GGA-PBEsol predicts that MgYPdAg intermetallic [F-43m, no. 216] has a lowest ω_opt(Γ) (< 0 if imaginary) of 72.71 cm-1, a directionally averaged linear coefficient of thermal expansion (CTE) at 300 K of 16.80 ppm/°C, a Gruneisen gamma at 300 K of 2.080, a molar heat capacity at constant pressure and 300 K of 100.84 J/(mol K) and a standard entropy at 298.15 K of 169.72 J/(mol K).
r²SCAN gives AsCoTe [Pmn2_1, no. 31] a lowest ω_opt(Γ) (< 0 if imaginary) of 120.5 cm-1, a directionally averaged linear coefficient of thermal expansion (CTE) at 300 K of 8.881 ppm/°C, a Gruneisen gamma at 300 K of 1.448, a molar heat capacity at constant pressure and 300 K of 70.71 J/(mol K) and a standard entropy at 298.15 K of 89.16 J/(mol K).
r²SCAN predicts that AlNbO4 [P2/c] has a lowest ω_opt(Γ) (< 0 if imaginary) of 156.6 cm-1, a directionally averaged linear coefficient of thermal expansion (CTE) at 300 K of 4.337 ppm/°C, a Gruneisen gamma at 300 K of 0.962, a molar heat capacity at constant pressure and 300 K of 104.70 J/(mol K) and a standard entropy at 298.15 K of 83.04 J/(mol K). In the lab, AlNbO4 (C2/m) shows a heat capacity of 98.88 J/(mol K) (polycrystal, 273 K, DSC).
GGA-PBEsol gives AsSc4Te3 [Cmmm, no. 65] a lowest ω_opt(Γ) (< 0 if imaginary) of 47.55 cm-1, a directionally averaged linear coefficient of thermal expansion (CTE) at 300 K of 12.79 ppm/°C, a Gruneisen gamma at 300 K of 1.647, a molar heat capacity at constant pressure and 300 K of 196.32 J/(mol K) and a standard entropy at 298.15 K of 288.48 J/(mol K).
GGA-PBEsol gives scandium orthoniobate (ScNbO4) [C2/m, no. 12] a lowest ω_opt(Γ) (< 0 if imaginary) of 81.68 cm-1, an average high-frequency dielectric constant of 4.678, a directionally averaged linear coefficient of thermal expansion (CTE) at 300 K of 2.110 ppm/°C, a Gruneisen gamma at 300 K of 0.452, a molar heat capacity at constant pressure and 300 K of 113.40 J/(mol K) and a standard entropy at 298.15 K of 110.88 J/(mol K).
GGA-PBEsol predicts that Al2B3N5 [Imm2, no. 44] has a lowest ω_opt(Γ) (< 0 if imaginary) of 246.0 cm-1, a directionally averaged linear coefficient of thermal expansion (CTE) at 300 K of 2.622 ppm/°C, a Gruneisen gamma at 300 K of 0.857, a molar heat capacity at constant pressure and 300 K of 119.9 J/(mol K) and a standard entropy at 298.15 K of 68.67 J/(mol K).
GGA-PBEsol predicts that BaBi intermetallic [C2/m, no. 12] has a lowest ω_opt(Γ) (< 0 if imaginary) of 41.84 cm-1, a directionally averaged linear coefficient of thermal expansion (CTE) at 300 K of 18.39 ppm/°C, a Gruneisen gamma at 300 K of 1.506, a molar heat capacity at constant pressure and 300 K of 51.20 J/(mol K) and a standard entropy at 298.15 K of 110.28 J/(mol K).
r²SCAN gives Ga3NP2 [Imm2] a lowest ω_opt(Γ) (< 0 if imaginary) of 126.4 cm-1, a directionally averaged linear coefficient of thermal expansion (CTE) at 300 K of 5.374 ppm/°C, a Gruneisen gamma at 300 K of 0.867, a molar heat capacity at constant pressure and 300 K of 124.68 J/(mol K) and a standard entropy at 298.15 K of 136.80 J/(mol K).